r2SCAN gives Zn2Na2Si2O7 (Ama2) a volume of 12.3 A^3/atom.
PBEsol gives the Hf-Zr-Be compound HfZrBe4 (P6/mmm) a volume of 13.1 A^3/atom.
HSE06 predicts that Ga3InN3As (Cm) (biaxially strained by +3% in the (010) plane) has a volume of 15.3 A^3/atom.
r2SCAN+rVV10 predicts that Au2SiTe3 (Cmc2_1) has a volume of 29.0 A^3/atom.
PET-MAD-S 1.6 (machine-learned potential) gives Ba2Ag2In (Immm) a volume of 31.6 A^3/atom.
PBEsol predicts that the Y-Pt-Ga compound Y4Pt3Ga (Pmm2) has a volume of 21.8 A^3/atom.
MACE-MPA-0 (machine-learned potential) gives the Mo-W-V compound MoWV8 (P4/n) (superlattice with a 2 + 2 repeat) a volume of 13.9 A^3/atom.
r2SCAN predicts that TaV3C4 (Pm-3m) has a volume of 9.6 A^3/atom.
AM05 predicts that tantala (Ta2O5) (C2/m) (biaxially strained by +1% in the (100) plane) has a volume of 18.3 A^3/atom. In experiments on unstrained Ta2O5 (Pmmm), the volume is 12.73 Å³/atom (diffraction).
r2SCAN gives the Ca-Mg compound Ca3Mg4 (P6_3/m) a volume of 30.5 A^3/atom.
r2SCAN+rVV10 gives the strontium gold nitride Sr8AuN2 (C2/m) a volume of 43.0 A^3/atom.
r2SCAN+U gives MgCrF5 (C2/c) a volume of 11.9 A^3/atom.
r2SCAN predicts that the La-Ni-Pd compound LaNi4Pd (Cmmm) has a volume of 14.9 A^3/atom.
SevenNet-l3i5 (machine-learned potential) gives Pt4Pd3Al (Fmmm) a volume of 15.3 A^3/atom.
r2SCAN+rVV10 gives the lanthanum palladium selenide La2Pd2Se (R-3m) a volume of 25.7 A^3/atom.
MACE-MPA-0 (machine-learned potential) gives Hf3Si4C7 (R3m) a volume of 12.9 A^3/atom.
r2SCAN+rVV10 predicts that K6SrI8 (Fm-3m) has a volume of 45.4 A^3/atom.
LDA gives the hafnium vanadium carbide HfV2C2 (Immm) a volume of 11.6 A^3/atom.
rVV10 gives BiSbTe5 (Cm) a volume of 37.3 A^3/atom.
r2SCAN gives CoNiAs (Pnma) a volume of 12.0 A^3/atom.
r2SCAN gives the strontium gallium oxide SrGaO (P6_3/mmc) a volume of 19.6 A^3/atom.
r2SCAN gives the Fe-Ni-Rh compound Fe2NiRh (Cmmm) a volume of 12.5 A^3/atom.
r2SCAN predicts that Li3YN2 (Ia-3) has a volume of 11.9 A^3/atom.
r2SCAN+U+rVV10 predicts that the zinc manganese bromide ZnMn2Br6 (C2/c) has a volume of 27.7 A^3/atom.
SevenNet-l3i5+D3(BJ) (machine-learned potential) gives the hafnium zirconium tin sulfide Hf2ZrSnS8 (C2/m) a volume of 22.0 A^3/atom.
PET-OMat-S (machine-learned potential) predicts that CaAg2SnSe4 (I-42m) has a volume of 30.2 A^3/atom.
r2SCAN+rVV10 gives the potassium sodium neptunium chloride K2NaNpCl6 (P2_1/c) a volume of 28.5 A^3/atom.
rev-vdW-DF2 predicts that the silver telluride AgTe (Pmmn) has a volume of 25.4 A^3/atom. Experiment gives AgTe (Pnma) a volume of 25.74 Å³/atom (diffraction).
r2SCAN gives the calcium nickel phosphide CaNi3P2 (C2/m) a volume of 13.7 A^3/atom.
r2SCAN gives the sodium yttrium protactinium sulfide Na3Y3PaS8 (R-3m) a volume of 24.5 A^3/atom.
HISS gives the Ca-Rh-Ag-Ga compound Ca2RhAgGa (Imm2) a volume of 22.5 A^3/atom.
r2SCAN predicts that the yttrium tantalum oxide YTa3O6 (P6_3/mcm) has a volume of 12.7 A^3/atom.